| compound | space group | system | functional | result | lab value |
|---|---|---|---|---|---|
| Mo<sub>2</sub>Co<sub>3</sub>Si<sub>4</sub> | #44 | (001) biaxial strain, ε = +1.2% | r²SCAN | volume per atom 13.7 Å3/atom | - |
| ordered Zn<sub>0.5</sub>Cd<sub>0.25</sub>Hg<sub>0.25</sub>S<sub>0.75</sub>Se<sub>0.25</sub> | #6 | - | GW (G₀W₀@HSE06) | calculated E<sub>g</sub> (direct) 1.843 eV | - |
| YScSbTe | #160 | - | r²SCAN+rVV10 | electronic density of states at the Fermi level N(E<sub>F</sub>) 0.50 per eV per atom | - |
| Zr<sub>4</sub>AuInC<sub>2</sub> | #187 | - | r²SCAN | unscreened intraband plasma energy 3.49 eV; smallest principal value of unscreened ħω_p 1.61 eV; lowest-energy plasmon 14.51 eV; α<sub>s</sub> (opaque sample) 48 %; daylight transmittance of a 10 nm film 32 %; width of the hyperbolic frequency range 0.00 eV | - |
| ordered Mg<sub>0.5</sub>Cd<sub>0.5</sub>S | #1 | - | r²SCAN | energy above the hull (EAH) 76 meV/atom; cohesive energy (E<sub>coh</sub>) 3.34 eV atom⁻¹; ρ<sub>calc</sub> 3.57 g/cm³ | - |
| CrOF<sub>3</sub> | #76 | - | r²SCAN+U | effective density of states in the valence band at 300 K 1.5e+21 cm^-3; ΔE to next VB (same spin) 0.00 eV; absolute energy difference between the majority- and minority-spin VBMs 1.31 eV | - |
| Li<sub>4</sub>PaNp<sub>3</sub>Te<sub>8</sub> | #166 | - | r²SCAN+rVV10 | calculated band gap with SOC 0.00 eV | - |
| Cr<sub>2</sub>Co<sub>3</sub>Ir<sub>3</sub> | #38 | - | r²SCAN | ρλ product along the least favorable axis 12.4 ×10⁻¹⁶ Ω m²; transport spin polarization P<sub>t</sub> -47 % | - |
| Fe<sub>2</sub>OF<sub>3</sub> | #63 | - | r²SCAN+U | net spin moment 0.17 μ_B/atom | - |
| Y<sub>2</sub>Mg<sub>2</sub>Fe | #139 | - | r²SCAN + spin-orbit coupling | magnetocrystalline anisotropy K -0.76 MJ/m³; magnetic anisotropy energy (MAE) -0.57 meV per magnetic atom | - |
| CsCl-type YCu | - | with r2SCAN cell and atomic positions | RPA | ΔH<sub>f</sub> -0.24 eV atom⁻¹ | formation enthalpy -39 kJ/mol |
| LaYScAlO<sub>6</sub> | #146 | (0001) biaxial strain, ε = +0.8% | HSE | calculated E<sub>g</sub> (direct) 6.084 eV | - |